DFT results

Compound  Symmetry  Functional  Result  measured
Ni3Cu  Cmmm  r2SCAN  B_0 205 GPa  -
GaAs0.25P0.75/In0.375Al0.625P interface on a (001) GaAs0.25P0.75 substrate  -  HSE06 + SOC  conduction band discontinuity ΔE_c (positive if higher in the second layer) -0.435 eV; valence band discontinuity ΔE_v (positive if higher in the first layer) 0.385 eV; calculated energy gap of the first layer 2.09 eV; calculated energy gap of the second layer 2.04 eV  -
TaW7  I4/mmm, No. 139  PBEsol  elastic modulus C33 518.9 GPa; elastic modulus C44 140.6 GPa; isotropic Poisson ratio (VRH) 0.296; aggregate compressional wave velocity V_P 5.128 km/s; S-wave velocity of the polycrystalline material 2.761 km/s; Debye temperature (elastic) 365.1 K  -
BaSi on top of Ge(110)  -  r2SCAN with HSE06 band edges  n-SBH 0.675 eV; p-SBH -0.0219 eV  -
Ca2Rh3PdAs4  P-4m2, No. 115  r2SCAN  product of resistivity and electron mean free path along the least favourable axis 30.9 ×10⁻¹⁶ Ω m²  -
ThAl2  Fd-3m  r2SCAN  ΔE_f -0.44 eV/atom  ThAl2 (P6/mmm): formation enthalpy = -140 kJ/mol (298 K, direct synthesis calorimetry)
ScAu on ZnO(000-1)  -  r2SCAN  interface energy per unit area -3.94 J m-2  -
CoAg3Zn4  P4/mmm  SevenNet-l3i5 (machine-learned potential)  frequency of the lowest Γ-point optical mode (negative values denote imaginary frequencies) 34.58 cm-1  -
C20H18N2O2S2  P-1  r2SCAN+rVV10  mean C Bader volume 9.8 Å^3; mean H Bader volume 5.7 Å^3; mean O Bader volume 18.4 Å^3; mean N Bader volume 12.6 Å^3; mean S Bader volume 22.6 Å^3  -
Sr3Ag2Sc2O5S2  I4/mmm  r2SCAN  energy above the hull (EAH) 60 meV/atom; E_coh 5.45 eV/atom; calculated density 5.16 g/cm^3  -
PrRhGe  Pnma, No. 62  r2SCAN  unscreened free-carrier plasma energy ħω_p 3.34 eV; smallest eigenvalue of the unscreened plasma frequency tensor 3.01 eV; energy of the lowest plasmon mode 14.71 eV; percentage of solar radiation absorbed by an opaque slab 45 %; luminous transmittance T_lum for a 10 nm thin film 28 %; width of the photon-energy range with hyperbolic dispersion 0.00 eV  -
PuTeBr  Cmcm, No. 63  r2SCAN+rVV10 shifted to the HSE06 gap  calculated absorption onset relative to the band gap 0.40 eV; direct absorption onset at α = 10 μm⁻¹ 2.73 eV; direct absorption coefficient at 589 nm 0.00 per μm; photovoltaic efficiency limit of a 0.5 μm film from direct optical transitions 11.7 %  -